Simulation summary

HSE06 hybrid DFT gives tetragonal SnHgK2Te4 [#121] an average volume per atom of 35.5 Å³ per atom.
As measured, Cu2Se (F-43m) has a volume of 16.60 Å³/atom (diffraction). r2SCAN meta-GGA predicts that tetragonal Cu2Se [#96] has an average volume per atom of 16.4 Å³ per atom.
r2SCAN meta-GGA gives trigonal Hg2Ti4ON [#164] an average volume per atom of 14.2 Å³ per atom.
r2SCAN meta-GGA predicts that trigonal SnZrB2 [#156] has an average volume per atom of 14.5 Å³ per atom.
DFT (PBEsol) predicts that cubic PbPd [#221] has an average volume per atom of 19.9 Å³ per atom.
DFT-LDA gives rhombohedral TiZrC [#160] an average volume per atom of 14.4 Å³ per atom.
DFT (PBEsol) predicts that cubic AlB3N4 [#215] has an average volume per atom of 7.0 Å³ per atom.
Experimentally, SiPt (Pnma) has a volume of 14.79 Å³/atom (diffraction). DFT-LDA gives orthorhombic SiPt [#51] an average volume per atom of 14.2 Å³ per atom.